Calculated properties

HSE06 gives trigonal LiHgBiF6 (#143) a calculated smallest direct gap of 5.496 eV.

HSE06 predicts that tetragonal Ba2Sc2O5 (#123) (under 9 GPa pressure) has a calculated smallest direct gap of 3.039 eV.

LDA gives monoclinic ordered InP0.5As0.5 (#11) a calculated smallest direct gap of 0.217 eV.

mBEEF predicts that trigonal Mg2CdZnSe4 (#156) has a calculated smallest direct gap of 2.030 eV.

GFN1-xTB (tight binding) gives CSi5 (R32) (-0.5% biaxial strain in the (0001) plane) a calculated smallest direct gap of 0.434 eV.

OFR2 predicts that tetragonal AlB2N3 (#115) (+0.5% biaxial strain parallel to (001)) has a calculated smallest direct gap of 3.391 eV.

Measurements on BaSi2 (Pnma) find a smallest direct gap of 1.39 eV (film, 500 nm, 295 K, direct absorption edge from photocurrent spectrum). B1WC gives orthorhombic BaSi2 (#62) (-0.75% biaxial strain parallel to (010)) a calculated smallest direct gap of 1.604 eV.

GW (G₀W₀@HSE06) predicts that trigonal Cs2NaIrCl6 (#164) has a calculated smallest direct gap of 5.157 eV.

evGW0@r2SCAN predicts that GaAl2As3 (C2221) (on the lattice of GaAl2P3) has a calculated smallest direct gap of 1.723 eV.

HSE06 predicts that orthorhombic Mg2PdO4 (#65) has a calculated smallest direct gap of 3.405 eV.

TPSS predicts that tetragonal TaVP2O10 (#99) (under 2 GPa pressure) has a calculated smallest direct gap of 1.818 eV.

evGW0@r2SCAN gives monoclinic Ag2In2SeS3 (#5) (+1.5% biaxial strain parallel to (001)) a calculated smallest direct gap of 1.153 eV.

r2SCAN+D3(BJ) predicts that monoclinic ordered GaTe0.75Se0.25 (#6) (+4.5% [100]/[010] shear strain) has a calculated smallest direct gap of 0.886 eV.

When BN (hexagonal layered, P63/mmc) is measured, the smallest direct gap is 6.36 eV (film, 300 K, photocurrent excitation spectroscopy). r2SCAN0 predicts that hexagonal BN (under 4 GPa pressure) has a calculated smallest direct gap of 6.936 eV.

HSE06 predicts that Cs2MgI4 (I4/mmm) has a calculated smallest direct gap of 3.795 eV.

In the lab, unstrained Cu3AsS4 (I-42m) shows a band gap of 1.2 eV. HSE03 gives tetragonal Cu3AsS4 (#121) (uniaxially strained by +3% along [100], zero transverse strain) (remark: doubtful) a calculated smallest direct gap of 0.936 eV.